Simulation summary

gadolinium gallium oxide Gd3GaO in Pm-3m, no. 221 / r2SCAN, harmonic, at constant volume / CV(298 K) from r2SCAN harmonic phonons: 116.5 J/(mol K)
Ni4SiB in P21/m / r2SCAN, harmonic, at constant volume / CV(298 K) from r2SCAN harmonic phonons: 127.8 J/(mol K)
Zr2Sc4YCsN8 in R-3m, no. 166 / r2SCAN, harmonic, at constant volume / CV(298 K) from r2SCAN harmonic phonons: 314 J/(mol K)
yttrium aluminum oxide YAlO3 in R-3c, no. 167 / r2SCAN, harmonic, at constant volume / CV(298 K) from r2SCAN harmonic phonons: 90.0 J/(mol K); vs experiment: YAlO3 (Pnma): heat capacity = 91.3 J/(mol K) (298 K, quoted from Aggarwal et al.)
Ca2V2O7 in P-1 / r2SCAN+rVV10, harmonic, at constant volume / CV(298 K) from r2SCAN harmonic phonons: 202 J/(mol K); vs experiment: heat capacity = 213.9 J/(mol K) (298 K)
scandium hafnium nitride ScHf3N4 in Pm-3m, no. 221, element: Sc / r2SCAN, harmonic, at constant volume / CV(298 K) from r2SCAN harmonic phonons: 156.0 J/(mol K)
chromium nitride CrN2 in P6_3/mmc, no. 194 / r2SCAN, harmonic, at constant volume / CV(298 K) from r2SCAN harmonic phonons: 39.9 J/(mol K)
dysprosium silver oxide DyAgO2 in R-3m, no. 166 / r2SCAN, harmonic, at constant volume / CV(298 K) from r2SCAN harmonic phonons: 83.6 J/(mol K)
CdAg2GeS4 in I-4, no. 82, element: Ge / r2SCAN+rVV10, harmonic, at constant volume / CV(298 K) from r2SCAN harmonic phonons: 182.4 J/(mol K)
Ca2Ge7O16 in P-4b2, no. 117 / r2SCAN, harmonic, at constant volume / CV(298 K) from r2SCAN harmonic phonons: 440 J/(mol K)
Cu3Li4Ge2C6 in P321, no. 150 / r2SCAN, harmonic, at constant volume / CV(298 K) from r2SCAN harmonic phonons: 256 J/(mol K)
Sc2TeS2 in Fddd, no. 70 / r2SCAN, harmonic, at constant volume / CV(298 K) from r2SCAN harmonic phonons: 115.5 J/(mol K)